Calculated properties

DFT-HSE06 run on CaBe2N2 [P4/mbm] finished: heat of formation = -1.11 eV atom⁻¹
rev-vdW-DF2 run on ThTe2Br2 [C2/m] finished: average volume per atom = 34.2 Å^3/atom
optB86b-vdW run on BaIr2P2 [I4/mmm] finished: mass per unit volume = 9.82 g cm⁻³, E_compound − E_competing phases = 16 meV atom⁻¹, D(E_F) = 0.54 per eV per atom
DFT-r2SCAN run on NaZnSb [P4/nmm] finished: average volume per atom = 24.2 Å^3/atom; vs measured: volume 24.61 Å³/atom (diffraction)
r2SCAN+rVV10 run on ScTaRu2Si2 [Pmn2_1], (100) facet, 6.0 Å thick finished: theoretical E_g = 0.00 eV
DFT-r2SCAN run on AgMnTe2 [I-42d] finished: mass per unit volume = 5.63 g cm⁻³, E_compound − E_competing phases = 64 meV atom⁻¹, E_coh per atom = 2.93 eV atom⁻¹, D(E_F) = 0.43 per eV per atom
r2SCAN+rVV10 run on AgAuTe [Cmcm] finished: mass per unit volume = 9.72 g cm⁻³, E_compound − E_competing phases = 98 meV atom⁻¹, E_coh per atom = 3.14 eV atom⁻¹, D(E_F) = 0.10 per eV per atom
DFT-r2SCAN run on LiMgGa2 [I4/mmm], wavelength: 207, thickness: 10 finished: minimum plasma energy over polarizations = 7.99 eV, ω_p,mid/ω_p,max (principal values) = 1, reflectance (207 nm) = 75 %, localized surface plasmon resonance quality factor −ε_1/ε_2 at 207 nm = 2.43, lightness L* = 89, CIE a* = 6
DFT-PBE run on IrCu [P4/mmm] finished: lowest zone-center optical phonon frequency (negative if imaginary) = 155.3 cm⁻¹
r2SCAN+rVV10 run on Rb6Po2S [Pnma] finished: mass per unit volume = 4.16 g cm⁻³, E_compound − E_competing phases = 13 meV atom⁻¹, E_coh per atom = 2.55 eV atom⁻¹
PBE+D3(BJ) run on 3R-NbSe2, nanosheet, thickness of 4 layers finished: energy of cleavage = 0.63 J/m2
DFT-r2SCAN run on rock-salt ScAs, +2% isotropic strain within the (001) plane finished: average volume per atom = 21.2 Å^3/atom; vs measured: unstrained ScAs (Fm-3m): volume 20.39 Å³/atom (diffraction)
DFT-HSE06 run on TiGe2O6 [Cmmm] finished: theoretical E_g^dir = 3.02 eV
PET-OMAD-S (machine-learned potential) run on rock-salt BaO finished: Hill-averaged Poisson ratio = 0.277, polycrystalline longitudinal sound velocity = 4.503 km/s, polycrystalline transverse sound velocity = 2.502 km/s, Debye temperature derived from elastic moduli = 301.1 K; vs measured: Poisson's ratio 0.287 (rock salt, 296 K, adiabatic, Hill average of single-crystal constants, ultrasonic pulse), longitudinal speed of sound 4.528 km/s (rock salt, 296 K, adiabatic, Hill average of single-crystal constants, ultrasonic pulse), transverse speed of sound 2.473 km/s (rock salt, 280 K, adiabatic, Hill average of single-crystal constants, ultrasonic pulse), Debye temperature 291.6 K (rock salt, 298 K, from elastic constants, Hill average of single-crystal constants)
PBE+D3 run on Hg2P3Cl [C2/c] finished: theoretical E_g = 1.07 eV
r2SCAN+rVV10 run on K2CuAuCl6 [P-1] finished: mass per unit volume = 3.71 g cm⁻³, E_compound − E_competing phases = 12 meV atom⁻¹, E_coh per atom = 3.09 eV atom⁻¹
MACE-MPA-0 (machine-learned potential) run on CuAl2-type CuIn2 finished: lowest zone-center optical phonon frequency (negative if imaginary) = 60.80 cm⁻¹
BLYP run on NbMoN2 [P6_3/mmc] finished: average volume per atom = 11.0 Å^3/atom
r2SCAN+U run on MnWO4 [C2] finished: maximum on-site magnetic moment = 4.13 Bohr magnetons, magnetization = 0.00 T, energy of the lowest non-ferromagnetic order relative to the ferromagnetic state = -2 meV per magnetic atom; vs measured: MnWO4 (wolframite, monoclinic P2/c): ordered moment 4.5 μB (for Mn, 9 K, neutron diffraction)
DFT-PBEsol run on RhSn [P-62m] finished: resistivity of a square wire of width 8 nm at 300 K = 5.0 uOhm cm
DFT-PBEsol run on ordered Cd0.25Zn0.75O [P-43m] (remark: doubtful: the gap is so narrow that the bands may be inverted) finished: hole conductivity effective mass (directional harmonic mean) = 0.176 m_e
DFT-PBEsol run on BeMoO4 [F-43m] finished: lowest zone-center optical phonon frequency (negative if imaginary) = 27.32 cm⁻¹, average electronic part of the relative permittivity = 2.598, polarization-averaged long-wavelength refractive index = 1.612, Δn (n_e − n_o) = 0.000
DFT-r2SCAN run on Mg2MnH7 [Fmm2] finished: average volume per atom = 7.3 Å^3/atom
DFT-r2SCAN run on YZrTaO6 [Pc], without spin polarization finished: mass per unit volume = 6.88 g cm⁻³, E_coh per atom = 7.44 eV atom⁻¹
r2SCAN+rVV10 run on KBeAs [P2_13] finished: average volume per atom = 21.7 Å^3/atom
DFT-r2SCAN run on ZnGa2O4 [I-42d] finished: average electron effective mass = 0.27 m_e
DFT-r2SCAN run on LaTiAsO6 [P312] finished: heat of formation = -2.77 eV atom⁻¹
DFT-r2SCAN run on NbSCl [R3m] finished: average volume per atom = 21.1 Å^3/atom
DFT-HSE06 run on Pb2WO5 [C2/c] finished: theoretical E_g^dir = 3.06 eV; vs measured: band gap 3.4 eV (powder, UV/Vis reflectance edge)
DFT-PBEsol run on α-Mn3O4, -1% isotropic strain within the (100) plane (remark: not the ground state) finished: electronic DOS in a window of about ±0.4 eV centered on the Fermi energy = 0.327 states/eV per atom, spin polarization P close to the Fermi level = 26.78 %, largest atomic spin magnetic moment = 3.753 Bohr magnetons, energy difference ΔE with respect to the unstrained lattice = 1.733 meV atom⁻¹, avg. in-plane stress (+ = tension) = -2.287 GPa; vs measured: unstrained Mn3O4 (hausmannite, I41/amd): ordered moment 3.05 μB (for Mn, 29 K, octahedral B site)
r2SCAN+rVV10 run on UOCl3 [Cmcm] finished: mass per unit volume = 4.74 g cm⁻³, E_coh per atom = 4.99 eV atom⁻¹
r2SCAN with spin-orbit coupling run on LiSrSb [Pnma] finished: r²SCAN band gap including spin–orbit coupling = 0.87 eV